DFT results

According to DFT-r2SCAN, triclinic K3BiO4 (space group P-1, triclinic) has a V/N of 19 Å3/atom. When it is measured, the volume is 18.71 Å³/atom (diffraction).

According to DFT-r2SCAN, SrAl2(PO4)2F2 (space group P212121) (remark: signs depend on the cell's orientation) has a lattice contribution to the linear electro-optic coefficient r63 of 0.36 pm/V, a lattice contribution to the linear electro-optic coefficient r41 of -0.37 pm/V and a lattice contribution to the linear electro-optic coefficient r52 of 0.13 pm/V.

According to r2SCAN + SOC, holes in rhombohedral BiScSe3 (space group R3m, rhombohedral) (remark: The undoped crystal's own electrons and holes change the coefficient by 10 μV/K or more up to 10¹⁸ per cm³ at 600 K and up to 10¹⁹ at 900 K, and the second set's often at heavier doping and lower temperature too. Those values hang on the gap, and on giving electrons and holes the same relaxation time. r2SCAN usually makes a gap too narrow. HSE06 gives these bands a gap of 0.65 eV) has a maximum power factor per unit relaxation time (PF/τ) at 300 K of 3.7 ×10¹⁰ W/(m K² s), a maximum power factor per unit relaxation time (PF/τ) at 600 K of 13 ×10¹⁰ W/(m K² s) and a maximum power factor per unit relaxation time (PF/τ) at 900 K of 22 ×10¹⁰ W/(m K² s).

According to PET-OMat-S (machine-learned potential), tetragonal CdAu5Al (space group P4/mmm, tetragonal) has a minimum optical phonon frequency ω_min at the Γ point (imaginary modes negative) of 50.33 1/cm.

At the DFT-r2SCAN level, Pd3PtAg2 (space group P21/m) shows a formation energy from the elements of 0.0 eV atom⁻¹.

According to r2SCAN+rVV10, monoclinic In2Sn2S3 (space group C2/c, monoclinic) has a DOS at EF with SOC of 0.03 per eV per atom.

According to r2SCAN+U, Fe2O(BO3) (space group P21/c) has an elastic constant C44 of 75.3 GPa, an elastic constant C55 of 38.1 GPa, an elastic constant C66 of 40.9 GPa, an elastic constant C15 of 2.9 GPa, an elastic constant C25 of 4.9 GPa and an elastic constant C35 of -6.4 GPa.

According to r2SCAN+rVV10, rhombohedral SbAs (space group R3m, rhombohedral) has a shear modulus of 29.7 GPa, a tensile modulus of 72.9 GPa, a Poisson coefficient of 0.23, a mass per unit volume of 6.31 g/cm^3, a bulk modulus of 38.1 GPa and an elastic anisotropy (universal index) of 3.0. When SbAs (allemontite, R-3m) is measured, the density is 6 g/cm³.

According to DFT-r2SCAN, orthorhombic LiTlPbO4 (space group Imma, orthorhombic) has a NN Li–O separation of 2.09 Å, a NN Pb–O separation of 2.18 Å and a NN Tl–O separation of 2.27 Å.

According to r2SCAN+U, CaV(PO4)2 (space group C2/m) has an electron density-of-states effective mass of 9.1 mₑ, an electron effective density of states (Nc) at 300 K of 6.8e+20 cm^-3, an energy offset of the next same-spin conduction band of 0.08 eV, a mh* of 8.1 mₑ, a density of states effective mass of holes of 13 mₑ and a valence-band effective DOS at 300 K of 1.2e+21 cm^-3.

At the r2SCAN+rVV10 level, triclinic CeInSiS4 (space group P-1, triclinic) shows a maximum integrated spin magnetization within an atomic sphere of 0.99 μB.

According to DFT-r2SCAN, Hf5Ru4Al (space group P4/mmm) has a density of electronic states at εF of 0.48 per eV per atom.

At the DFT-r2SCAN level, tetragonal Ba2Pd4ZnGa3 (space group P-4m2, tetragonal) (remark: metallic, and in good metals electrons carry most of the heat) shows a bulk/shear modulus ratio of 3.89, a longitudinal sound velocity of 3.63 km s⁻¹, a transverse elastic wave velocity vt of 1.59 km s⁻¹, a vm of 1.80 km s⁻¹, a characteristic Debye temperature Θ of 193 K and a minimal lattice thermal conductivity (k_min) of 0.50 W/(m·K).

According to DFT-r2SCAN, MgIrZnSi (space group P63mc) has an EFG Vzz (Mg) of -0.65 ×10²¹ V/m², a Mg-site field-gradient asymmetry parameter of 0.00, an unsigned quadrupole coupling constant (QCC) of Mg of 3.14 MHz, a Mg NQR frequency ν_NQR (highest line) of 0.943 MHz, an EFG Vzz (Zn) of -2.12 ×10²¹ V/m² and a Zn-site field-gradient asymmetry parameter of 0.00.

At the DFT-HSE06 level, tetragonal FeZn2InN (space group P4/mmm, tetragonal) (remark: not the ground state) shows a calculated bandgap energy of 0.0 eV.

At the WC level, hexagonal Ba2CuZn (space group P63/mmc, hexagonal) shows a minimum optical phonon frequency ω_min at the Γ point (imaginary modes negative) of 25.06 1/cm.

At the r2SCAN+U level, monoclinic CaCoF5 (space group Cm, monoclinic) shows a net magnetic moment μ of 0.0 Bohr magnetons per atom.

At the DFT-r2SCAN level, tetragonal MgAl4 (space group I4/m, tetragonal) shows a formation energy from the elements of 0.0 eV atom⁻¹.

At the DFT-PBEsol level, monoclinic MgOF (space group C2/m, monoclinic) shows a static relative permittivity of 8.

According to DFT-r2SCAN, TmPd2Sn (space group Fm-3m) has a room-temperature resistivity of 52 μΩ-cm.

According to DFT-PBEsol, hexagonal AuRhSe2 (space group P63/mmc, hexagonal) has a formation energy from the elements of -0.2 eV atom⁻¹.

According to DFT-HSE06, trigonal B2PS (space group P-3m1, trigonal) has a calculated bandgap energy of 1.6 eV.

At the PET-OMAD-S (machine-learned potential) level, GaAlAsSb (space group Pmc21) shows a minimum optical phonon frequency ω_min at the Γ point (imaginary modes negative) of 47.70 1/cm.

At the r2SCAN+U shifted to the HSE06 gap level, tetragonal Cs3WF6 (space group P4/mnc, tetragonal) shows a calculated absorption edge offset above Eg of 2.09 eV, a direct-transition absorption onset at α = 10 × 10⁴ cm⁻¹ of 8.00 eV, a 589 nm absorption coefficient due to k-conserving transitions of 0.00 per μm and a theoretical maximum power conversion efficiency of a 0.5 μm thick solar cell from direct absorption of 0.1 %.

At the DFT-r2SCAN level, tetragonal TaCoAu (space group I4mm, tetragonal) shows a bulk modulus of 213 GPa.

According to DFT-HSE06, chalcopyrite ZnSiP2 (biaxially strained by +1.6% in the (001) plane, cell otherwise fixed) has an average electron effective mass of 0.35 mₑ. In experiments on unstrained ZnSiP2 (I-42d), the electron mass is 0.4 m_e (single crystal).

According to DFT-HSE06, orthorhombic CsCu5Se3 (100) (space group Pmma, orthorhombic) (t_film = 5.0 Å) has a calculated minimum vertical band gap of 1.369 eV. Experimentally, bulk CsCu5Se3 (Pmma) has a band gap of 1.4 eV (optical absorption).

At the DFT-r2SCAN level, tetragonal Mg2Rh4Zn2B (space group I4/mmm, tetragonal) shows a Rh-4d N(EF) per eV per Rh atom of 0.41, a Zn-3d N(EF) per eV per Zn atom of 0.009 and a B-2p N(EF) per eV per B atom of 0.16.

According to SevenNet-l3i5+D3(BJ) (machine-learned potential), triclinic NbSe2Br2 (space group P-1, triclinic) has a minimum optical phonon frequency ω_min at the Γ point (imaginary modes negative) of 57.70 1/cm.

According to DFT-r2SCAN, V_Se⁰ in monoclinic LiSr2AlSb2Se (space group P2/m, monoclinic) (μ_Se at the Se-rich limit) has a ΔEf of 5.1 eV.

At the DFT-r2SCAN level, orthorhombic Gd3AcV4O16 (space group C222, orthorhombic) shows a NN V–O separation of 1.70 Å, a NN Gd–O separation of 2.32 Å and a NN Ac–O separation of 2.51 Å.

At the DFT-HSE06 level, the P_Ge-F_i associate in zinc blende SiGe (space group F-43m, cubic) (modeled as an ordered alloy) shows a total magnetic moment in charge state 0 of 0 μB.